DFT results

Q: What does r2SCAN give for tetragonal Zn9GaAl2 [P4/mmm]?
A: The worst-axis ρ_0λ is 7.43 ×10⁻¹⁶ Ω m².

Task: estimate the r2SCAN result for monoclinic NbVB8 [C2/m] (at 6 GPa).
Answer: unit cell dimension a 5.766 Å, b 5.706 Å, cell parameter along the c axis 5.762 Å, density 4.604 g/cm³, mean nearest-neighbour distance 1.869 Å and shortest center-to-vertex distance in the V coordination polyhedron 2.151 Å

Q: What does r2SCAN+rVV10 shifted to the HSE06 gap give for monoclinic RbAcSnS4 [P21/m]?
A: The static index of refraction (electronic only) is 2.16, the electronic contribution to the dielectric constant is 4.65, the RI at 589 nm is 2.24, the Δn (long-wavelength limit) is 0.080, the birefringence at 589 nm is 0.097 and the Abbe number V_d is 17.

Q: What does r2SCAN give for a thin (10-10)-oriented layer of Mn2Ge (about 14 Å thick, with Ni for the outermost Mn) (remark: doubtful)?
A: The E_vac − E_F is 4.87 eV.

Task: estimate the r2SCAN+rVV10 result for monoclinic palladium selenite [P21/m].
Answer: calculated minimum direct band gap 1.69 eV

Q: What does r2SCAN give for Ca3Ir3Si8 [F-43m]?
A: The calculated E_gap is 0.00 eV.

Task: estimate the r2SCAN+U result for monoclinic FeGaSbO6 [C2/c].
Answer: electron effective mass along [101] 0.54 m_e, m_e* along b 4.0 m_e and m_e* (26° from [10−1]) 9.2 m_e

Task: estimate the r2SCAN result for orthorhombic NbW2Mo3 [Amm2].
Answer: mean atomic volume 16.1 Å³/atom

Task: estimate the r2SCAN+U+rVV10 result for the (111) surface of C20H28CoNa2O26 [P-1] (ending in HO3 over CH5O).
Answer: calculated surface gap 2.02 eV

Q: What does r2SCAN give for K2TiO2S [Cmcm]?
A: The mean atomic volume is 19.0 Å³/atom.

Task: estimate the r2SCAN+D3(BJ) result for trigonal In2GaSe2S [P3m1].
Answer: direction-averaged hole mass m_h (harmonic mean) 0.294 m_e

Q: What does r2SCAN give for La3Mg2Sn4 [C2/m]?
A: The shear modulus is 31.3 GPa, the modulus of elasticity is 78.8 GPa, the Poisson ratio is 0.26, the density is 6.00 g/cm³, the bulk modulus B is 53.6 GPa and the Ranganathan–Ostoja-Starzewski anisotropy index is 0.89.

Q: What does r2SCAN give for Mn5B6 [Cmmm]?
A: The worst-axis ρ_0λ is 26.5 ×10⁻¹⁶ Ω m² and the spin polarization of the current is 40 %.

Task: estimate the r2SCAN result for La2NiSi2 [C2/m].
Answer: La 5d electron count per atom (filled states) 2.2, E_F-referenced center of mass of the occupied La 5d partial DOS -2.20 eV, La 4f electron count per atom (filled states) 0.2, E_F-referenced center of mass of the occupied La 4f partial DOS -1.50 eV, Ni 3d electron count per atom (filled states) 8.8 and E_F-referenced center of mass of the occupied Ni 3d partial DOS -1.85 eV

Q: What does r2SCAN give for hexagonal ZrAuAl [P-6m2]?
A: The real permittivity ε′ at 633 nm is 5.9 and the ε_2 at 633 nm is 21.

Task: estimate the HSE06 result for rhombohedral CaPd3V4O12 [R-3].
Answer: largest absolute integrated magnetization in any V atomic sphere 0.83 μ_B

Q: What does r2SCAN with HSE06 band edges give for a K atom occupying a Zr lattice site in orthorhombic zirconia [Pca21]?
A: The no. of unpaired electrons for defect charge +3 is 0.00, the no. of unpaired electrons for defect charge +1 is 0.00, the no. of unpaired electrons for defect charge 0 is 1, the no. of unpaired electrons for defect charge -1 is 0.00, the no. of unpaired electrons for defect charge -2 is 1 and the no. of unpaired electrons for defect charge -3 is 0.00.

Task: estimate the MACE-MPA-0 (machine-learned potential) result for rhombohedral ordered Ge0.8Sn0.2S0.8Te0.2 [R3m] (remark: doubtful: it relaxed to a cell whose proportions differ from the given one's by over 8%).
Answer: mean atomic volume 23.6 Å³/atom

Task: estimate the r2SCAN with HSE06 band edges result for a Mg atom occupying a Cu lattice site in luzonite Cu3AsS4 (site 2a at 0 0 0, in the growth that favours it most) (remark: further charges may be stable).
Answer: formation energy (E_F = E_g/2) 0.75 eV

Task: estimate the r2SCAN, from the optical spectrum result for Ba4Ga2Bi3P3 [Ama2] (wavelength: 555, thickness: 200).
Answer: Drude plasma energy ħω_p 3.18 eV

Task: estimate the r2SCAN+rVV10 result for Ba2Ca2Bi3 [C2/m].
Answer: electron band mass 0.72 m_e

Task: estimate the MACE-MPA-0 (machine-learned potential) result for tetragonal Pb4SnS3Se2 [I4/mmm] (+3.6% biaxial strain in the (110) plane).
Answer: mean atomic volume 29.9 Å³/atom

Experiment gives unstrained CsBrF6 (R-3) a highest zone-centre phonon of 562 cm⁻¹ (powder, Raman).
Task: estimate the LDA result for CsBrF6 [R-3m] (+1.5% biaxial strain in the (11-20) plane) (remark: without LO-TO splitting).
Answer: maximum zone-center phonon frequency (no LO-TO splitting) 551 cm^-1

Task: estimate the r2SCAN result for cubic Sr2GaTcO6 [Fm-3m].
Answer: reflectivity at 450 nm 19 %, reflectivity at 550 nm 15 %, reflectivity at 633 nm 13 % and reflectivity at 650 nm 12 %

Task: estimate the r2SCAN+rVV10 result for rhombohedral Rb3LaCl6 [R-3].
Answer: energy above hull (E_hull) 68 meV/atom, E_coh per atom 3.95 eV per atom and density 2.74 g/cm³

Q: What does r2SCAN+U+rVV10 give for triclinic NiClF3 [P1]?
A: The Ni–F nearest-neighbor distance is 1.81 Å and the shortest Cl–Cl bond length is 1.95 Å.

Q: What does r2SCAN+SOC give for orthorhombic In2Te (0 1 0) [Cmcm] (12.9 Å film)?
A: The E_vac − E_F is 4.48 eV.

Task: estimate the r2SCAN with spin–orbit coupling result for holes in CsMo3S3 [P63/m] (remark: The undoped crystal's own electrons and holes change the coefficient by 10 μV/K or more up to 10²⁰ per cm³ at 300 K, up to 10²⁰ at 600 K and up to 10²⁰ at 900 K, and the second set's often at heavier doping and lower temperature too. Those values, of which some even have their sign reversed, hang on the gap, and on giving electrons and holes the same relaxation time. r2SCAN usually makes a gap too narrow. HSE06 gives these bands a gap of 0.02 eV).
Answer: thermopower at 300 K for a doping level of 1e+18 cm⁻³ 0 μV/K and thermopower at 300 K for a doping level of 1e+19 cm⁻³ 4 μV/K

Q: What does r2SCAN+U give for rhombohedral MnOF [R-3m]?
A: The Bader partial charge averaged over Mn sites is 1.89 e, the Bader partial charge averaged over O sites is -1.11 e and the Bader partial charge averaged over F sites is -0.78 e.

Q: What does r2SCAN give for tetragonal ordered LaGa0.5Al3.5 [P4mm]?
A: The unscreened intraband plasma energy is 4.79 eV, the minimum principal-axis bare plasma energy ħω_p,min is 4.58 eV, the energy of the lowest-lying plasmon is 13.47 eV, the −ε′/ε″ (633 nm) is 0.16, the solar absorptance at zero transmittance is 36 % and the light transmittance τ_v of a 10 nm layer is 19 %.

Task: estimate the HSE06 with spin–orbit coupling result for p-type carriers in monoclinic CaZrGe2O7 [C2].
Answer: thermopower at 600 K for a doping level of 1e+18 cm⁻³ 777 μV/K, thermopower at 600 K for a doping level of 1e+19 cm⁻³ 578 μV/K, thermopower at 600 K for a doping level of 1e+20 cm⁻³ 381 μV/K and thermopower at 600 K for a doping level of 1e+21 cm⁻³ 191 μV/K

Q: What does r2SCAN give for monoclinic Na2BaInF8 [P2/m]?
A: The calculated minimum direct band gap is 0.91 eV.